First-principles data

orthorhombic SrPbO3
functional: HSE
calculated minimum vertical gap between the valence and conduction bands: 1.38 eV
measured: band gap 1.76 eV (optical)